At the r2SCAN with HSE06 band edges level, TiSi2 on an AlP(001) substrate (remark: this method failed a lab check: a barrier's change between two contacts on one III–V crystal; this method failed a lab check: a barrier's change between two nitrides or other such compounds on Si or Ge) shows an electron barrier of 0.63 eV and a hole barrier of 1.63 eV. At the MACE-MPA-0 (machine-learned potential) level, SrCuGe3 (Fmm2) shows a shear modulus (Hill average) of 17.81 GPa, a Young's modulus (Hill average) of 48.09 GPa, a Poisson's ratio (Hill average) of 0.350, a longitudinal speed of sound in a polycrystal of 3.618 km/s, a transverse speed of sound in a polycrystal of 1.737 km/s and an elastic Debye temperature of 211.5 K. At the r2SCAN+U level, FeTi(PO4)2 (P21/m) shows a magnetic moment of 0.00 μB per atom. At the DFT-LDA level, substitutional vanadium in Ni (substitution level 1/27) (remark: doubtful) shows a density of states within about 0.4 eV of the Fermi level of 1.549 states/eV per atom and a net spin moment of the cell of 11.87 μB. According to r2SCAN+rVV10, RbLuMnS3 (Cmcm) has a volume of 24.8 Å³ per atom. According to GGA-PBEsol, Sc6WSb2 (P-62m) has a formation energy of -0.53 eV per atom. At the GGA-PBEsol level, CaCd2ZnSe4 (R3m) shows a volume of 28.0 Å³ per atom. According to r2SCAN+rVV10, Na3Ag3CdBr8 (R-3m) has an energy above hull of 14 meV/atom, a cohesive energy of 2.83 eV/atom and a density of 4.87 g/cm³. According to r²SCAN, Sc3MnC4 (Immm) has a volume of 11.4 Å³ per atom. At the Boltzmann equation in r2SCAN+rVV10 level, Cd2ZnSe3 (Cc) shows a share of the lattice thermal conductivity that is tunnelling between modes at 300 K by the Boltzmann equation in r2SCAN of 3.35 %, a ratio of the best direction's lattice thermal conductivity to the worst's at 300 K by the Boltzmann equation in r2SCAN of 1.14, a lattice thermal conductivity in its worst direction at 300 K by the Boltzmann equation in r2SCAN of 3.92 W/(m K), a mean width of the phonons, as a share of their frequency, at 300 K by the Boltzmann equation in r2SCAN of 2.32 % and a mean lattice thermal conductivity at 300 K by the Boltzmann equation in r2SCAN of 4.13 W/(m K). Experimentally, Cd2ZnSe3 (alloy, P63mc) has a thermal conductivity of 2.449 W/(m K) (295 K, photopyroelectric diffusivity and effusivity). At the r2SCAN+rVV10 with HSE06 band edges level, the point defect Mo(i) in WMoS4 (Cmm2) (under the most favorable growth conditions for the defect) shows a formation energy with Fermi level in mid gap of 3.73 eV. At the r²SCAN level, Rh4In3Ga (P4/mmm) shows a volume of 15.7 Å³ per atom. At the r2SCAN+rVV10 level, Sr2ZnInN (P21/m) shows a colour CIELAB (L*) of 68, a colour CIELAB (a*) of 6, a colour CIELAB (b*) of 1 and a colour CIELAB (C*) of 7. At the r²SCAN level, SrCu2Al3 (Cmcm) shows a quadrupole coupling size (Cu) of 10.1 MHz and a highest NQR line (Cu) of 5.22 MHz. At the r2SCAN+rVV10 level, Cs2GeI2Br4 (I4/mmm) shows a mean Bader basin volume (Cs) of 37.5 Å³, a mean Bader basin volume (Ge) of 12.4 Å³, a mean Bader basin volume (I) of 45.1 Å³ and a mean Bader basin volume (Br) of 36.8 Å³. According to r²SCAN, HfCoCuIn (F-43m) has a shear modulus of 72.5 GPa, a Young's modulus of 185 GPa, a Poisson ratio of 0.28, a density of 11 g/cm³, a hydrostatic bulk modulus of 138 GPa and a universal anisotropy index of 0.57. According to r²SCAN, AgGaSi2As2P2 (C2) has a volume of 20.8 Å³ per atom. At the MACE-MPA-0+D3(BJ) (machine-learned potential) level, C18H15NO2 (P21) shows a volume of 9.7 Å³ per atom. Experimentally, it has a volume of 9.53 Å³/atom (193 K, diffraction). According to r²SCAN, Mg4Pd2Ga5 (P2/m) has a unscreened plasma energy of free electrons of 5.83 eV, a least unscreened plasma energy over polarisations of 4.95 eV, a lowest plasmon of 13.12 eV, a plasmonic quality −ε1/ε2 at 633 nm of 1.1, a sunlight absorbed by an opaque piece of 20 % and a daylight through a 10 nm film of 18 %. At the r2SCAN+rVV10 level, amorphous 25La2O3–38.7ZrO2–36.2TiO2 (mol%) (remark: a learned potential made the glass) shows a mean Born charge (La) of 4.32 e, a mean Born charge (O) of -2.58 e, a mean Born charge (Ti) of 4.59 e and a mean Born charge (Zr) of 5.09 e. At the r²SCAN level, Sr2Rh3Ga5 (Ibam) shows an interband ε2 (3 eV) of 8.8 and an interband ε2 (5 eV) of 5.1. According to HSE06 + spin-orbit coupling, Ba4Bi3SbO12 (C2/m) has a undoped Seebeck coefficient (900 K) of -17 μV/K. At the r2SCAN+D4 level, SeO2 (P212121) shows a bulk modulus of 21 GPa. At the rev-vdW-DF2 level, Cu2CdGeTe4 (I-42m) shows a volume of 29.0 Å³ per atom. According to GGA-PBEsol, the (010) surface plane of NiSbO2 (C2221) (8.4 Å thick) has a work function of 4.08 eV. According to r²SCAN, SrLa3Al2Ir2O12 (P1) has a volume of 11.7 Å³ per atom. According to r²SCAN, CaNiPdAs2 (I-4m2) has a resistivity times mean free path along worst axis of 16.5 ×10⁻¹⁶ Ω m². At the PET-OMat-S (machine-learned potential) level, Ba4SiGeO8 (Pmn21) shows a lowest optical phonon at the zone centre (negative if imaginary) of 11.09 cm⁻¹. At the DFT-LDA level, Y4AgAl3 (Pmmm) shows a volume of 22.0 Å³ per atom. According to r²SCAN, tetragonal double perovskite Sr2ZnWO6 has an electron mass (in the ab plane) of 2.6 m_e and an electron mass (along c) of 1.4 m_e. At the r²SCAN level, the (301) surface plane of MgPd8 (I4/mmm) shows a work function of 4.97 eV. At the r2SCAN+rVV10 level, Ba2CeZrS6 (P21/c) shows a field gradient Vzz (Zr) of 1.22 ×10²¹ V/m², a field gradient's asymmetry (Zr) of 0.29, a quadrupole coupling size (Zr) of 5.18 MHz and a highest NQR line (Zr) of 1.53 MHz.